DFT results

C₁₆H₁₀HgN₄O₂ in P-1, #2 / r2SCAN+D3(BJ) / length of lattice vector a: 4.586 angstrom / cell length b: 7.315 angstrom / c: 10.72 angstrom / crystal density: 2.421 g/cm³ / average nearest-neighbor distance: 1.197 angstrom / shortest bond length from Hg to its first coordination sphere: 2.054 angstrom; vs lab value: a = 4.555, b = 7.537, c = 10.635 Å (single crystal, 85 K, single-crystal X-ray diffraction, on the paper's own axes)
La₃Ni₃Cu in Cmcm, #63 / DFT (r2SCAN) / La 5d partial density of states at the Fermi level per eV per La atom: 0.81 / La 4f partial density of states at the Fermi level per eV per La atom: 0.083 / Ni 3d partial density of states at the Fermi level per eV per Ni atom: 0.40 / Cu 3d partial density of states at the Fermi level per eV per Cu atom: 0.091
Sr₂ZrGeO₆ in Fm-3m, #225 / DFT (r2SCAN) / B_0: 184 GPa
ordered Ge₀.₄₃₇₅Si₀.₅₆₂₅ in P1, #1 / DFT (r2SCAN) / splitting of the top two valence bands: 0.00 eV
K₂TlPuF₆ in P2₁/c, #14 / r2SCAN+U / V_zz(K): -1.84 ×10²¹ V/m² / K-site field-gradient asymmetry parameter: 0.92 / magnitude of C_Q(K): 2.69 MHz / frequency of the uppermost K NQR line: 1.52 MHz / V_zz(Tl): -9.23 ×10²¹ V/m² / Tl-site field-gradient asymmetry parameter: 0.58
Zr2Pt in Pnma / DFT (r2SCAN) / unscreened Drude plasma energy: 2.02 eV / lowest of the three principal unscreened plasma energies: 1.56 eV / lowest bulk plasmon energy: 14.61 eV / solar energy absorption of an opaque layer: 45 % / T_vis of a 10 nm film: 25 % / spectral width of the hyperbolic regime: 0.00 eV
Pt₃Cu₂In(010) surface in Cmmm, #65, film 18.1 angstroms in thickness / BEEF-vdW (remark: doubtful: it includes the strain energy of another functional's geometry) / γ_surf: 1.2 J/m2
La₂Rh₄CuGa₃ in P-4m2, #115 / DFT (r2SCAN) / mean La Bader volume: 21.1 Å^3 / mean Rh Bader volume: 21.1 Å^3 / mean Cu Bader volume: 14.5 Å^3 / mean Ga Bader volume: 14.8 Å^3